DFT results

| crystal | symmetry | system | theory | remark | result | experimental value |
|---|---|---|---|---|---|---|
| monoclinic Mn10PbSi | C2/m | - | DFT-PBEsol | doubtful | total magnetic moment per atom 0.52 μB/atom | - |
| TiTaAl4 | I-4m2 | Cd substituting for Al (next to 8 Al and 4 Ti), 1 in 16 | hybrid DFT (HSE06) | - | N(E) within ~0.4 eV of E_F 0.380 states/eV per atom | - |
| orthorhombic Hf3Ti2In | Cmmm | - | DFT (r2SCAN) | - | absolute value of the nuclear quadrupole coupling constant of indium 49.0 MHz; highest nuclear quadrupole resonance frequency of indium 8.01 MHz | - |
| cubic HfFe5 | F-43m | under uniaxial strain of +2.4% in the [110] direction | PET-OMat-S (machine-learned potential) | without LO-TO splitting | highest-frequency Γ mode without LO–TO splitting 383 cm⁻¹ | - |
| trigonal Cs2PtHg | P-3m1 | - | hybrid DFT (HSE06) | - | calculated band-gap energy 0.00 eV | - |
| rhombohedral Nb2Cr3Co | R-3m | point defect Cr_Co^{0}, 24-atom host supercell | DFT-PBEsol | - | N(E) within ~0.4 eV of E_F 1.266 states/eV per atom | - |
| 9R-barium metasilicate | - | n-type conduction | r2SCAN with spin–orbit coupling | - | Seebeck coefficient at 600 K and a carrier concentration of 1e+18 cm⁻³ -482 μV K⁻¹; Seebeck coefficient at 600 K and a carrier concentration of 1e+19 cm⁻³ -287 μV K⁻¹; Seebeck coefficient at 600 K and a carrier concentration of 1e+20 cm⁻³ -118 μV K⁻¹ | - |
| amorphous Ge35Sb32Te33 (at.%) | - | - | r2SCAN with HSE06's shift | a learned potential made the glass | refractive index at 1550 nm 5.384 | - |
| LaRh2Si2N | I4/mmm | +4.5% biaxial strain in the (100) plane | DFT (r2SCAN) | without LO-TO splitting | highest-frequency Γ mode without LO–TO splitting 793 cm⁻¹ | - |
| tetragonal KReO2F4 | P-42_1m | - | r2SCAN+rVV10 | - | formation energy relative to the convex hull 0.0 meV per atom; E_coh 4.72 eV atom⁻¹; density 4.01 g/cm3; heat of formation with spin-orbit effects included -2.435 eV atom⁻¹ | - |
| monoclinic TlCa2MnCl8 | P2/m | - | r2SCAN+U+rVV10 | - | spacing between the uppermost valence band and the next one of like spin 1.00 eV | - |
| orthorhombic Sr3Cu2O5(1 1 2) | Immm | top layer Cu, then O, from the bulk band edges | DFT (r2SCAN) | - | CBM depth below vacuum 3.83 eV | - |
| orthorhombic Ca3Pd3In | Cmcm | - | DFT (r2SCAN) | - | L* (CIELAB colour) 77; a* value 7; b* 6; CIE 1976 a,b chroma 10 | - |
| CuFe(NO)(CN)5 | I4mm | - | DFT (r2SCAN) | - | hole eff. mass (c direction) 25 m0 | - |
| monoclinic Cu2TiTe3 | C2/m | point defect Eu_Cu, 4i position, fractional coordinates 0.29, 0, 0.57 | r2SCAN with HSE06 band edges | further charges may be stable | number of unpaired spins in charge state +1 7; number of unpaired spins in charge state 0 8 | - |
| γ-cadmium(II) hydroxide | - | - | hybrid DFT (HSE06) | - | calculated band-gap energy 3.43 eV | Cd(OH)2 (P-3m1): band gap 4.45 eV (nanostructure, 40 nm, optical absorption) |